Simulation summary

## tetragonal Ir₄RhLa₂Ge₃ [P4̄m2]
DFT (r2SCAN) results
mean Bader basin volume (La): 20.0 Å³
mean Bader basin volume (Rh): 17.0 Å³
mean Bader basin volume (Ir): 21.5 Å³
mean Bader basin volume (Ge): 14.6 Å³

## orthorhombic Mn₃MoCr₂Fe₆ [Immm]
GAM results
remark: doubtful
net magnetic moment: 1.40 μB per atom

## rhombohedral GaCuSi₂O₆ [R3], at 5 gigapascals
B3PW91 results
calculated band gap: 2.84 eV

## monoclinic Ta₄MgSe₈ [C2/m]
DFT (r2SCAN) results
mean Bader basin volume (Mg): 6.2 Å³
mean Bader basin volume (Ta): 14.0 Å³
mean Bader basin volume (Se): 28.3 Å³

## monoclinic Sr₂MnO₆H₆ [P2₁/c]
r²SCAN+U results
elastic constant (C46): 1.5 GPa

## orthorhombic PaRbF₆ [Cmme], at 2.5 gigapascals
r²SCAN+D3(BJ) results
volume: 16.5 Å³ per atom
experiment: PaRbF6 (Cmme) at ambient pressure: volume = 17.73 Å³/atom (diffraction)

## triclinic TlRbCs₃Br₅ [P1]
DFT (PBEsol) results
formation energy: -1.69 eV per atom

## orthorhombic AlCo₂Dy₂ [Immm]
DFT (r2SCAN) results
mean Bader basin volume (Dy): 17.4 Å³
mean Bader basin volume (Co): 20.7 Å³
mean Bader basin volume (Al): 16.2 Å³